Crystal, Space group, Case, Method, Remark, Mean atomic volume [Å^3/atom], experimental value
cubic Sr3PbO4, Pm-3m, -, r2SCAN, -, 17, -
tetragonal AlBP2, P-4m2, -, PET-OMat-S (machine-learned potential), -, 16, -
monoclinic Li3AgMoO5, Cc, -, r²SCAN+rVV10, -, 10, -
Na2La4Cd2O9, R-3m, -, r2SCAN, -, 16, -
WC-type molybdenum mononitride, P-6m2, -, r2SCAN, -, 10, MoN (P63mc): volume 10.01 Å³/atom (diffraction)
B2 ruthenium aluminide, Pm-3m, pressurized to 5 GPa, PBE, -, 13, RuAl (Pm-3m) at ambient pressure: volume 13.39 Å³/atom (diffraction)
hexagonal TaReMoP3, P-6, -, PBE, -, 15, -
Rb, Im-3m, -, PBEsol, -, 86, "volume 88.56 Å³/atom (90 K, diffraction)"
trigonal TaWMoN3, P3m1, -, r2SCAN, -, 10, -
Na3H(OH)2, Imm2, -, PBEsol, -, 11, -
KTcH7, I4/mmm, -, r2SCAN, -, 15, -
rock-salt hafnium nitride, Fm-3m, pressurized to 6 GPa, PBEsol, -, 11, HfN (Fm-3m) at ambient pressure: volume 11.53 Å³/atom (diffraction)
BP, P63/mmc, -, GFN1-xTB (tight binding), doubtful: it relaxed to a cell whose proportions differ from the given one's by over 8%, 11, BP (F-43m): volume 11.77 Å³/atom (diffraction)
cubic silver (Ag), Fm-3m, -, r2SCAN, -, 17, "volume 17.05 Å³/atom (293 K, diffraction)"
tetragonal LaIrSi3, I4mm, -, PBE, -, 18, volume 17.99 Å³/atom (diffraction)
cubic Li2PdSi, F-43m, -, r2SCAN, -, 13, -